monoclinic Zn$_2$P$_2$S$_7$ [C2]; r2SCAN; mean atomic volume 21.7 A^3/atom
NaPuCl6 [Fm-3m]; r2SCAN+U; average net Bader charge per Na atom 0.90 e; average net Bader charge per Pu atom 2.33 e; average net Bader charge per Cl atom -0.54 e
Cs2RbBiF6 [Fm-3m], holes; r2SCAN + spin-orbit coupling; S at carrier concentration 1e+18 cm⁻³ and T = 300 K 687 μV K⁻¹; S at carrier concentration 1e+19 cm⁻³ and T = 300 K 489 μV K⁻¹; S at carrier concentration 1e+20 cm⁻³ and T = 300 K 294 μV K⁻¹; S at carrier concentration 1e+21 cm⁻³ and T = 300 K 117 μV K⁻¹
trigonal Hg$_2$ZnSb$_2$ [P3m1], biaxial ε$_∥$ = +0.5%, (0001) plane; HSE06; computed E$_{gap}$ 0.00 eV
orthorhombic LaEu$_2$Rh [Cmcm]; r2SCAN; ⟨V$_{Bader}$⟩(La) 37.0 Å³; ⟨V$_{Bader}$⟩(Eu) 29.3 Å³; ⟨V$_{Bader}$⟩(Rh) 34.8 Å³
monoclinic K$_5$Hf$_2$F$_{13}$ [C2/m]; r2SCAN shifted to the HSE06 gap; zero-frequency electronic refractive index 1.43; high-frequency dielectric constant ε$_∞$ 2.04; refractive index n (λ = 589 nm) 1.44; zero-frequency electronic birefringence Δn(0) 0.011; optical birefringence at 589 nm 0.011; Abbe number (ν$_d$) 98
orthorhombic La$_2$SbN [Pnma]; HSE06; computed E$_{gap}$ 0.57 eV
cubic Fe$_{13}$Ga$_3$ [Pm$\bar{3}$m]; r2SCAN (remark: not an altermagnet); spin polarisation of the current along its most favourable direction 0.00 %; maximum altermagnetic spin splitting 0.00 eV; average altermagnetic spin splitting 0.000 eV
rhombohedral Au$_2$GaGe [R3m]; r2SCAN; real part of the dielectric function at 633 nm -31; ε″(633 nm) 20
half-Heusler MgCuSn; r2SCAN+SOC; mean atomic volume 19.6 A^3/atom [measured: volume 20.09 Å³/atom (diffraction)]
tetragonal CsAgF$_3$ [I4/mcm]; r2SCAN; conduction-band density-of-states effective mass 4.3 m0; N$_C$ (300 K) 2.2e+20 cm^-3; ΔE to next CB (same spin) 0.00 eV; hole eff. mass 1.3 m0; hole DOS effective mass 2.4 m0; effective DOS N$_v$ (T = 300 K) 9.4e+19 cm^-3
perovskite lutetium chromite; r2SCAN+U; mean force-constant self-term for Lu 236 N/m; mean force-constant self-term for Cr 381 N/m; mean force-constant self-term for O 217 N/m
triclinic Fe$_2$GeO$_5$ [P$\bar{1}$]; r2SCAN+U; maximum atomic magnetic moment μ$_{max}$ 4.00 Bohr magnetons; saturation magnetic polarisation J$_s$ 0.00 T; energy of the lowest non-ferromagnetic order relative to the ferromagnetic state -48 meV per magnetic atom
interface between Re and AlP(001); r2SCAN with HSE06 band edges (remark: this method failed a lab check: a barrier's change between two contacts on one III–V crystal; this method failed a lab check: a barrier's change between two nitrides or other such compounds on Si or Ge); Schottky barrier height for electrons 0.594 eV; Schottky barrier height for holes 1.66 eV
monoclinic BiScO$_4$ [P2/c], 300 K; r2SCAN; cutoff frequency for 50% of the phonon heat transport 60 cm-1; cutoff frequency for 90% of the phonon heat transport 206 cm-1
C14H38N8NiO12 [P-1]; r2SCAN+rVV10; hull distance 184 meV/atom; E$_{coh}$ 4.22 eV per atom; density 1.63 g/cc
cubic Ca$_3$Pb [Pm$\bar{3}$m]; r2SCAN; partial DOS of Ca 3d states at E$_F$ per eV and Ca atom 0.041; partial DOS of Pb 6s states at E$_F$ per eV and Pb atom 0.00; partial DOS of Pb 6p states at E$_F$ per eV and Pb atom 0.077
58La$_2$O$_3$-42Nb$_2$O$_5$ glass (mol%); r2SCAN+rVV10 (remark: a learned potential made the glass); site-averaged La Born charge 4.30 e; site-averaged Nb Born charge 5.39 e; site-averaged O Born charge -2.47 e
cubic NbCoIrZn [F$\bar{4}$3m]; r2SCAN; AFM–PM transition temperature T$_N$ 447 K; T$_{ord}$ (mean field) 593 K; magnon energy bandwidth 429 meV; fastest spin-wave speed 84 km/s
trigonal InBNP [P3m1], at 2.5 gigapascals; PBEsol; lowest optical phonon frequency at Γ (imaginary shown as negative) 126.2 cm-1
hexagonal TaZn$_3$ [P$\bar{6}$m2]; HSE06; computed E$_{gap}$ 0.00 eV
NaMgAs(101) [P4/nmm]/Si(100) [Fd$\bar{3}$m] stack, lattice match 2; r2SCAN+rVV10; minimum atom–atom distance between film and substrate 2.47 Å; potential step due to the interface dipole -2.13 eV
trigonal Li$_6$HfTi$_2$N$_6$ [P$\bar{3}$]; r2SCAN; average net Bader charge per Li atom 0.85 e; average net Bader charge per Hf atom 2.36 e; average net Bader charge per Ti atom 2.02 e; average net Bader charge per N atom -1.92 e
ZrNbCu [P4/nmm], (103) surface; r2SCAN; E$_{surf}$ 1.94 J m-2